## MgCdTeSe (space group R3m), F on Se's site, in the growth that favours it most
r2SCAN+rVV10 with HSE06 band edges results
defect formation energy ΔH_D,q (q = +1, E_F = E_V): 0.88 eV
defect formation energy ΔH_D,q (q = 0, E_F = E_V): 2.17 eV
defect formation energy ΔH_D,q (q = -1, E_F = E_V): 3.00 eV

## TiCoSn (space group P-62m, #189)
r²SCAN results
E_form: -0.29 eV/atom

## Ba3Bi2MgO9 (space group P-3m1, #164)
r2SCAN + SOC results
remark: The undoped crystal's own electrons and holes change the coefficient by 10 μV/K or more up to 10²¹ per cm³ at 300 K, up to 10²¹ at 600 K and up to 10²¹ at 900 K, and the second set's often at heavier doping and lower temperature too. Those values, of which some even have their sign reversed, hang on the overlap, and on giving electrons and holes the same relaxation time. r2SCAN can close a real gap. HSE06 gives these bands a gap of 0.74 eV
Seebeck coefficient S of the undoped material at room temperature: -24 μV/K
Seebeck coefficient S of the undoped material at 600 K: -40 μV/K
Seebeck coefficient S of the undoped material at 900 K: -50 μV/K

## La3Mn2Sb3O14 (space group R-3m, #166)
HSE06 results
computed direct gap E_g^dir: 2.45 eV
computed band gap with SOC: 2.45 eV

## SrCaAs2O7 (space group P-1)
r²SCAN results
modulus of elasticity in shear: 35.2 GPa
Young's modulus E: 89.7 GPa
Poisson's ratio σ: 0.27
ρ_calc: 4.19 g/cm³
bulk modulus: 64.9 GPa
universal anisotropy factor A_U: 0.53

## Zr2RhPd (space group Pmc2_1, #26)
r²SCAN results
volume per atom: 18.5 Å^3/atom

## InGaZnO4 (space group P2/m), N on O's site next to a vacancy of O, an ordered alloy
r²SCAN results
remark: N_O–v_O(+6) may not be converged; N_O(+4) may not be converged
binding energy E_b (positive if bound) for (N_O–V_O)^{+6} from N_O^{+4} + V_O^{+2}: -1.71 eV

## YGaS3 (space group Ama2)
r2SCAN+rVV10 results
ΔE_hull: 63 meV atom⁻¹
cohesive energy (E_coh): 4.89 eV/atom
ρ_calc: 3.34 g/cm³

## FeZrF6 (space group Fm-3m), neutral F vacancy, 32-atom cell, from the pure elements
PBEsol results
formation enthalpy: 5.65 eV

## CaSc2O4 (space group Cmcm, #63), Fe-for-Sc substitution (FeSc)
r2SCAN with HSE06 band edges results
PL band width W(300 K) for hole capture by the -1 state: 0.64 eV

## Ti2Mn2Pd2AlGe (space group P-4m2, #115)
PBEsol results
volume per atom: 13.4 Å^3/atom

## AlTe (space group C2/m, #12), 600 K
r2SCAN+rVV10 results
size of cubic forces relative to harmonic forces in per cent for classical thermal motion: 25
percent of heat-carrying phonon scattering due to four-phonon processes: 16
100 × κ_C/(κ_P + κ_C): 3

## In3SnO6 (space group R-3, #148)
r²SCAN results
real permittivity ε′ at 633 nm: 0.61
imaginary part of the dielectric function at 633 nm: 0.28

## CrMoRu (space group Imma, #74)
N12 results
E_form: 0.22 eV/atom

## GeSe (space group Pmmn, #59)
HSE06 results
computed direct gap E_g^dir: 0.46 eV
computed band gap with SOC: 0.42 eV
computed smallest direct gap including spin–orbit coupling (SOC): 0.45 eV
measured: GeSe (Pnma): smallest direct gap = 1.15 eV (single crystal, room-temperature absorption), band gap = 1.0 eV (single crystal, optical absorption)

## TlFeCl4 (space group P21/m)
r2SCAN+U+rVV10 results
mean Fe spin magnetic moment including the spin polarization it induces: 5 μB